Crystal	Space group	System	Theory	Remark	Result
Mg2PtAu4	I4/mmm, tetragonal	-	r2SCAN	-	density of states at the Fermi level 0.19 per eV per atom
LiNdGeO4	Pbcn	-	r2SCAN	4f levels left out	theoretical energy band gap 5.0 eV
V6Mo5Rh	Immm	-	r2SCAN	-	dip position in the reflection spectrum 420 nm; dip reflectivity R_dip 57 %
WRuB4	P-6m2, hexagonal	-	r2SCAN	-	resistivity–mean free path product along the worst axis 17.4 ×10⁻¹⁶ Ω m²
P63mc AlN(10-10) on Pna21 ZnSiN2(100)	-	-	r²SCAN+rVV10	-	work of separation W_sep 4.65 J m-2; shortest film–substrate distance 1.78 Å; interfacial dipole -0.744 eV
Ca6PtAu5	Cmmm, orthorhombic	-	r2SCAN	-	Re(ε) at 633 nm -1.8; imaginary part of the dielectric function at 633 nm 9.9
La2Pt4Zn3Al	P-4m2, tetragonal	-	r2SCAN	-	theoretical energy band gap 0.0 eV
Co3Sn2S2	R-3m	-	HSE06+D3	-	ΔH_f -0.4 eV atom⁻¹
Ti2IrCu	Cmcm, orthorhombic	-	r2SCAN	-	density of states at the Fermi level 0.56 per eV per atom
BaAg2GeF8	P2/m, monoclinic	-	r2SCAN	-	density-of-states mass of conduction electrons 0.55 mₑ; conduction band effective density of states N_c at room temperature 1e+19 cm⁻³; gap to the next-higher conduction band 2.51 eV; effective mass of holes 8.4 mₑ; valence-band density-of-states effective mass 10 mₑ; VB effective density of states at room temperature 8.4e+20 cm⁻³
Rb4SrGd2ThO8	C2/m	-	an estimate of Ce³⁺'s light (r²SCAN+U ΔSCF and a learned potential's force constants)	-	Ce(III) luminescence Stokes shift (est.) 0.35 eV; predicted full width at half maximum of each of the two Ce³⁺ emission sub-bands at room temperature 251 meV
Fe3B7O13Cl	R3c	-	r²SCAN+U	-	ΔH_f -2.4 eV atom⁻¹
ScGaO3	C2/c, monoclinic	temperature: 600 K	r2SCAN	-	cutoff frequency for 50% of the phonon heat transport 73 cm^-1; cutoff frequency for 90% of the phonon heat transport 202 cm^-1
YScCr2Si2C	Cm, monoclinic	-	r2SCAN	-	incompressibility 109 GPa
Y3GaAl2	P-3m1, trigonal	-	r2SCAN	-	Al NQCC (absolute value) 0.579 MHz; highest NQR transition frequency for Al 0.174 MHz
Y2TiIr4Ge3	P-4m2, tetragonal	-	r2SCAN	-	theoretical E_g^SOC 0.00 eV
C14H19NO2	P21	-	r²SCAN+rVV10 shifted to the HSE06 gap	-	lowest photon energy with direct absorption coefficient α_dir ≥ 1 μm⁻¹ 4.35 eV; theoretical E_onset − E_g 0.01 eV; lowest photon energy with direct absorption coefficient α_dir ≥ 10 μm⁻¹ 5.21 eV; direct absorption coefficient at 589 nm 0.00 per μm; η_max of an ideal 0.5 μm thick solar cell (direct transitions only) 0.0 %
PtCu3Al4	P4/mmm, tetragonal	-	PBEsol	-	theoretical energy band gap 0.0 eV
Nb4GaS8	F-43m	at 2 GPa	HSE06	-	N(E) within ~0.4 eV of E_F 0.420 states/eV per atom
Pt2Sn3	P6_3/mmc, hexagonal	-	PBEsol + SOC	-	temperature coefficient of resistivity at room temperature 0.34 % per K; electrical resistivity at 77 K 3.9 micro-ohm cm; resistivity of a 8 nm nanowire along the most favorable of the three axes at room temperature 27 micro-ohm cm; current-weighted MFP at room temperature 9.2 nm; transport relaxation time τ_tr (Drude model, 300 K) 10 fs; carrier thermal conductivity at room temperature according to the Wiedemann–Franz law 40 W/(m·K)
MgZn3	R-3m, rhombohedral	-	r2SCAN	-	Zn–Zn nearest-neighbor distance 2.54 Å; shortest Mg–Zn distance 2.95 Å
Ba3TiSn2O9	P-3m1, trigonal	temperature: 600 K	r2SCAN	-	heat-carrier mean free path (median) 21 nm; median speed of heat-carrying phonons 3.3 km s⁻¹; median phonon scattering time for heat-carrying modes 6.4 ps
V2O2(CN2)	P-3m1, trigonal	-	r2SCAN	-	depth of the opposite-spin VBM below the overall VBM 2.00 eV; width of the fully spin-polarized energy window above the CBM 0.86 eV
lithium trihydrogen selenite	Pc, monoclinic	-	r2SCAN	signs depend on the cell's orientation	piezoelectric stress constant (e31) 0.01 C/m2; piezoelectric stress constant (e32) -0.07 C/m2; piezoelectric stress constant (e33) 0.06 C/m2; piezoelectric stress constant (e35) -0.14 C/m2